DFT results

When AgRuMo in I4mm, No. 107 is calculated with HSE12s, the atomic volume is 15.7 Å³ per atom.
When AuAgLa2O4 in P2, No. 3 (SL with (m, n) = (2, 2)) is calculated with SevenNet-0+D3(BJ) (machine-learned potential), the atomic volume is 18.1 Å³ per atom.
When Sr6SiO8 in Fm-3m, No. 225 is calculated with DFT-r2SCAN, the atomic volume is 16.4 Å³ per atom.
We ran rev-vdW-DF2 on P2S in P21/m, No. 11 and found that its atomic volume is 19.8 Å³ per atom.
When C6H18SSi2 in C2/c, No. 15 (at p = 2 GPa) is calculated with PET-MAD-S 1.6+D3(BJ) (machine-learned potential), the atomic volume is 8.4 Å³ per atom. In the lab, C6H18SSi2 (C2/c) at ambient pressure shows a volume of 10.43 Å³/atom (100 K, diffraction).
We ran DFT (LDA) on AlIn5P2As4 in R3, No. 146 and found that its atomic volume is 25.7 Å³ per atom.
When Be2MgH6 in C2/c, No. 15 is calculated with DFT-r2SCAN, the atomic volume is 9.0 Å³ per atom.
We ran DFT-r2SCAN on Pd15HfY4 in P4/mmm, No. 123 and found that its atomic volume is 16.9 Å³ per atom.